First-principles data

## Zr2GeSiSe2 [P-4m2, #115]
r2SCAN results
states at the Fermi level per eV per atom of its element (Zr 4d): 0.19
states at the Fermi level per eV per atom of its element (Ge 4s): 0.008
states at the Fermi level per eV per atom of its element (Ge 4p): 0.039
states at the Fermi level per eV per atom of its element (Si 3p): 0.044
states at the Fermi level per eV per atom of its element (Se 4p): 0.033

## AuGa5Te8 [C2, #5]
HSE06 + spin-orbit coupling results
undoped conductivity over relaxation time (third, 300 K): 0.00011 ×10¹⁸ per Ω m s
undoped conductivity over relaxation time (third, 600 K): 0.028 ×10¹⁸ per Ω m s
undoped conductivity over relaxation time (third, 900 K): 0.26 ×10¹⁸ per Ω m s

## Ca2CrNbO6 [Fm-3m]
HSE06 results
sizes of the largest moments within atomic spheres (Cr): 2.35 μB

## RuGe [P63/mmc], started as NiAs type
vdW-DF3-opt2 results
remark: doubtful: it includes the strain energy of another functional's geometry
energy relative to the P213 structure: 138.5 meV/atom

## R3m InSe(0001) on top of Fm-3m MgO(100)
r²SCAN+rVV10 with HSE06 band edges results
valence offset (film less substrate): 0.88 eV
conduction offset (film less substrate): -4.69 eV

## MgRh3 [Imm2, #44]
r2SCAN results
absorption of a small sphere in water (400 to 700 nm): 10 μm²/μm³
absorption of a small sphere in water (700 to 1350 nm): 2.8 μm²/μm³

## Heusler ErCu2In
r2SCAN results
volume: 17 Å³/atom
measured: volume 17.58 Å³/atom (diffraction)

## P4/nmm SnO(001) on I4/mmm Sr2ZnN2(001)
r²SCAN+rVV10 results
work of separation: 0.470 J/m²
shortest distance across: 3.59 Å
interface dipole: 2.06 eV